Computed values

We ran r2SCAN on AlInBSb3 (No. 9) (remark: doubtful: so small a gap may close between the k-points) and found that its calculated band-gap energy is 0.1 eV.
When Bi2OS2 (P4/nmm) is measured, the optical gap is 0.99 eV (from a Tauc plot that assumes a direct transition, at an unstated temperature, by diffuse reflectance, on a powder). We ran HSE06 on Bi2OS2 (No. 129) and found that its calculated smallest direct gap is 1.28 eV, its calculated band gap with SOC is 0.65 eV and its calculated minimum vertical band gap in the presence of SOC is 0.65 eV.
We ran r²SCAN+rVV10 on Ta3VSe8 (R-3m) and found that its single-crystal elastic constant C11 is 118 GPa, its single-crystal elastic constant C12 is 18.5 GPa, its single-crystal elastic constant C13 is 11.7 GPa, its single-crystal elastic constant C33 is 45.2 GPa, its single-crystal elastic constant C44 is 7.6 GPa and its single-crystal elastic constant C14 is 0.0 GPa.
When a configurationally random alloy of NixMn1−xTiO3 (x = 0.25) (No. 148) is calculated with HSE06, the calculated band-gap energy is 3.3 eV.
We ran HSE06 on HfTiMoCu (P4mm) and found that its volume is 16 Å^3/atom.
When stannite-type MnCu2GeSe4 is calculated with r²SCAN shifted to the HSE06 gap, the refractive index n (λ → ∞) is 3.00, the high-frequency dielectric constant ε∞ is 9.03, the optical constant n at 589 nm is 3.40, the long-wavelength refractive-index anisotropy is 0.148, the birefringence at 589 nm is 0.464 and the absorption threshold for vertical transitions at α = 1 μm⁻¹ is 1.19 eV.
When Ga-site Mg (MgGa) in ordered CuGaSe0.5S1.5 (No. 5) is calculated with HSE06, the acceptor ionization energy (-/0) is 0.07 eV and the (-/0) defect level below the bottom of the conduction band is 1.86 eV.
When ScSe2 (No. 12) is calculated with r²SCAN+SOC (remark: The undoped crystal's own electrons and holes change the coefficient by 10 μV/K or more up to 10¹⁸ per cm³ at 900 K, and the second set's often at heavier doping and lower temperature too. Those values hang on the gap, and on giving electrons and holes the same relaxation time. r2SCAN usually makes a gap too narrow. HSE06 gives these bands a gap of 1.90 eV), the σ/τ in the direction of maximum conductivity at zero doping and T = 900 K is 0.0064 ×10¹⁸ per Ω m s, the undoped electrical conductivity over relaxation time along the second principal axis at 900 K is 0.0028 ×10¹⁸ per Ω m s and the smallest eigenvalue of the σ/τ tensor at zero doping and 900 K is 0.0024 ×10¹⁸ per Ω m s.
We ran the study of a defect (r²SCAN+rVV10, against HSE06's band edges) on In-site Fe (FeIn) in ordered InAs0.75P0.25 (No. 25) and found that its energy of formation of the defect with the Fermi energy at the gap centre, in the growth limit that favours it is 1.67 eV and its defect formation energy E_f (most stable site, EF at mid-gap, growth conditions favoring the defect) is 1.67 eV.
We ran r2SCAN on Ag8BiSe6 (R-3) and found that its mean Bader charge on silver atoms is 0.27 e, its mean Bader charge on bismuth atoms is 1.16 e and its mean Bader charge on selenium atoms is -0.55 e.
We ran PBEsol on Ni7SiAs2 (I4/mmm) and found that its volume is 12 Å^3/atom.
We ran HSE06 on a configurationally random alloy of CdS1−xSex (x = 0.636) (No. 186) and found that its calculated band gap with SOC is 1.68 eV, its calculated bowing parameter b of the energy gap is 0.20 eV and its bowing parameter with spin-orbit coupling is 0.26 eV.
When Ni2Al (Cmc21) is calculated with LDA, the calculated band-gap energy is 0.0 eV.
We ran r2SCAN on In9Pd2La3 (No. 71) and found that its N(EF) is 0.36 per eV per atom.
We ran HSE06 on Ta-site W (WTa) in glassy O-Ta (28.6 at.% Ta, balance O) (remark: this method failed its lab check; a learned potential made the glass) and found that its standard deviation over sites of the +1/0 transition level above the valence band edge is 0.24 eV, its standard deviation over sites of the 0/-1 transition level above the valence band edge is 0.26 eV and its standard deviation over sites of the -1/-2 transition level above the valence band edge is 0.25 eV.
When SnNi2Mg (No. 225) is calculated with PBEsol+SOC, the high-energy cut-off of the phonon spectrum is 37 meV.
We ran BEEF-vdW on HgGeS (P3m1) (-1.2% biaxial strain in the (0001) plane) and found that its volume is 30 Å^3/atom.
We ran r2SCAN on cubic pyrochlore calcium pyrotantalate and found that its high-frequency dielectric constant ε∞ is 4.48, its lattice contribution to the static dielectric constant is 57.1, its refractive index is 2.12, its refractive index anisotropy (Δn) is 0.000, its normal-incidence reflectivity from ε∞ is 0.129 and its electronic polarizability is 18.2 Å³ per formula unit.
We ran PBEsol on a neutral vacant In site (VIn) (next to 4 Sb and 2 Te) in In2SbTe (No. 123) (32-atom cell, from the pure elements) (remark: doubtful) and found that its formation energy E_f is 1.0 eV.
When FeBON (No. 26) is calculated with r2SCAN, the single-crystal elastic constant C44 is 133 GPa, the single-crystal elastic constant C55 is 110 GPa and the single-crystal elastic constant C66 is 111 GPa.
When Dy3ReO7 (C2221) is calculated with r2SCAN, the single-crystal elastic constant C11 is 203 GPa, the single-crystal elastic constant C12 is 90.8 GPa, the single-crystal elastic constant C13 is 110 GPa, the single-crystal elastic constant C22 is 311 GPa, the single-crystal elastic constant C23 is 129 GPa and the single-crystal elastic constant C33 is 317 GPa.
We ran r2SCAN on Ni2MgHoAs2 (No. 164) (remark: 4f moments left out) and found that its net magnetization is 0.0 μ_B/atom.
We ran r2SCAN on the (101) BaGe2P2 surface (No. 105) (outermost layer 2 Ge, subsurface Ge and BaP2, from the bulk band edges) and found that its surface IP is 4.4 eV.
We ran r2SCAN on Ti7Al2O15 (No. 12) and found that its net magnetization is 0.1 μ_B/atom.
We ran DD-RSH-CAM on a Sc self-interstitial (Sc_i) in MoSc6O12 (No. 148) (remark: further charges may be stable) and found that its (2+/3+) defect level above the top of the valence band is 3.34 eV and its (2+/3+) defect level below the bottom of the conduction band is 1.31 eV.
When SrMgTe2O6 (No. 14) is calculated with r2SCAN, the shear modulus of elasticity is 36 GPa and the Young's modulus E is 88 GPa.
We ran HSE06 on Ni2Se3O8 (No. 15) and found that its calculated band-gap energy is 4.6 eV.
When alpha-sodium aluminate (No. 166) (temperature: 300, grain: 20) is calculated with r2SCAN, the largest principal value of the r2SCAN BTE lattice thermal conductivity tensor at 300 K is 27.83 W/m·K, the isotopically pure average lattice thermal conductivity at 300 K (r2SCAN, BTE) is 22.99 W/m·K, the four-phonon scattering fraction for heat-carrying modes at 300 K from the Boltzmann transport equation with r2SCAN is 6.6 %, the κ-weighted median phonon MFP (r2SCAN, BTE, 300 K) is 14.4 nm, the lattice contribution to the thermal conductivity along a at 300 K (Boltzmann transport, r2SCAN functional) is 27.83 W/m·K and the b-axis κl at T = 300 K obtained by solving the BTE with the r²SCAN functional is 27.83 W/m·K.
We ran MACE-MPA-0 (machine-learned potential) on Co2CuPtNi2Si6 (Pm) and found that its formation energy per atom is -0.3 eV per atom.
We ran HSE06+SOC on BiSb3Te6 (No. 8) and found that its electron effective mass along the lightest direction is 0.086 m_e, its largest eigenvalue of the electron effective-mass tensor is 0.82 m_e, its electron DOS mass mde is 0.21 m_e, its effective DOS Nc (T = 300 K) is 2.4e+18 cm^-3, its effective hole mass is 0.14 m_e and its hole effective mass along the lightest direction is 0.11 m_e.
When β-silicon nitride is calculated with r2SCAN, the hole polaron binding energy (Fröhlich model) is 166 meV and the large-polaron binding energy for electrons is 127 meV.
We ran HSE06+SOC on electrons in Mg2AlSbO6 (R3) and found that its thermopower at 300 K for a doping level of 1e+18 cm⁻³ is -379 μV/K, its thermopower at 300 K for a doping level of 1e+19 cm⁻³ is -191 μV/K and its thermopower at 300 K for a doping level of 1e+20 cm⁻³ is -58 μV/K.